SevenNet-0 (machine-learned potential) run on CuPdAg₄ in Pmmm, #47 finished: lowest zone-center optical phonon frequency (negative if imaginary) = 42.10 cm⁻¹
rMS-RPBEl run on Pb₄Te₃Se in Pm-3m, #221 finished: average volume per atom = 33.5 Å^3/atom
an estimate of Ce³⁺'s light (PBEsol ΔSCF and a learned potential's force constants, scaled to measurement) run on Rb₃GdSc₂O₆ in C2/m, #12 finished: estimated E_em (Ce³⁺, 5d→4f) = 1.81 eV
HSE06 run on β-KP₂SbSe₆ in P2₁, #4, strontium-on-potassium substitution (SrK), 1 in 4 (remark: doubtful: it includes the strain energy of another functional's geometry) finished: energy of substitution = -0.96 eV
DD-RSH-CAM run on β-SnSe, lithium-on-tin substitution (LiSn) (remark: By its imaginary polar vibration the perfect crystal would distort at 0 K, and these numbers are for the undistorted form) finished: (-/0) CTL above the VBM = 0.00 eV, (-/0) CTL below the CBM = 0.33 eV
r2SCAN run on TaNbSb in P4/nmm finished: bulk elastic modulus = 79 GPa
r2SCAN run on Ca₂Ta₂O₇ in P2₁, #4 finished: electron effective mass m* = 1.50 mₑ
r2SCAN run on TeSe₃O₉ in Cc, #9 finished: ratio of bulk to shear moduli (K/G) = 1.13, longitudinal speed of sound = 3.30 km/s, transverse sound velocity = 2.10 km/s, average sound velocity = 2.31 km/s, θ_D = 279 K, κ_min = 0.69 W/m·K
rev-vdW-DF2 run on HfNbSe₂Te₂ in C2/m, #12, -1% biaxial strain in the (100) plane finished: electronic DOS in a window of about ±0.2 eV centered on the Fermi energy = 0.491 states/eV per atom, energy difference ΔE with respect to the unstrained lattice = 1.937 meV/atom, mean in-plane normal stress in the tension-positive convention = -1.150 GPa
r2SCAN run on La₃CuSiS₇ in P6₃, #173 finished: avg. Bader charge (La) = 1.94 e, avg. Bader charge (Cu) = 0.40 e, avg. Bader charge (Si) = 2.71 e, avg. Bader charge (S) = -1.28 e
r2SCAN run on InGa₄N₅ in R3m, #160 finished: electron effective mass m* = 0.13 mₑ
r2SCAN+U run on NaTiVCl₆ in C2/c, #15 finished: zz component of the Na electric-field-gradient tensor in its principal axis system = -0.26 ×10²¹ V/m², EFG asymmetry parameter η at the Na site = 0.40, magnitude of e²qQ/h at the Na site = 0.645 MHz, highest pure quadrupole resonance frequency of sodium = 0.331 MHz, zz component of the Ti electric-field-gradient tensor in its principal axis system = 8.81 ×10²¹ V/m², EFG asymmetry parameter η at the Ti site = 0.09